Simulation summary

compound  symmetry  functional  pressure coefficient of the highest-frequency mode [cm-1/GPa]  −∂ln ν/∂ln V for the topmost phonon mode  minimum of −∂ln ωi/∂ln V over modes with ωi ≥ 50 cm-1  bulk modulus B [GPa]  experimental value
Ga2 Mg1  P6_3/mmc  DFT (r2SCAN)  5.8  1.57  1.0  61  -
4H-Ge  P63/mmc  DFT (r2SCAN)  4.3  1.04  -1.1  72  Ge (diamond, Fd-3m): bulk modulus 77.2 GPa (298 K)
pyrochlore Ca2Ir2O7  -  DFT (r2SCAN)  7.0  1.81  -0.2  178  -
GeSi7O16  P3121  DFT (r2SCAN)  -0.3  -0.01  -0.3  41  -
calcite-type ScBO3  R-3c  DFT (r2SCAN)  4.6  0.63  -1.43  170  bulk modulus 166 GPa (synchrotron powder XRD in a diamond anvil cell at room temperature)
Heusler YPd2Pb  -  DFT (r2SCAN)  3.1  2.20  2.2  106  -
L12 Fe3Pt  -  DFT (r2SCAN)  3.1  2.11  2.11  190  -
In1 Te1  R3m  r²SCAN+rVV10  5.2  0.53  0.4  21  In1 Te1 (I4/mcm): bulk modulus 28.7 GPa (high-pressure diffraction)
antifluorite Rb2O  Fm-3m  r²SCAN+rVV10  14.7  2.33  1.7  30  -
Ho1 Si1 Ti1  P4/nmm  DFT (r2SCAN)  4.3  1.32  0.09  97  -
O7 Sc2 Ti2  C2/m  DFT (r2SCAN)  6.3  1.01  -4.2  143  -
Se3 Te1 Zn4  R3m  r²SCAN+rVV10  4.9  1.29  -1.3  63  -
L21 ScPd2Al  -  DFT (r2SCAN)  3.4  1.81  1.81  142  -
As3 Ca5  P6_3/mcm  r²SCAN+rVV10  7.1  1.15  0.4  44  -
perovskite BaHfS3  -  DFT (r2SCAN)  6.8  1.26  0.7  80  -
Mg2 O8 V3  C2/m  r²SCAN+U  5.2  1.04  0.3  145  -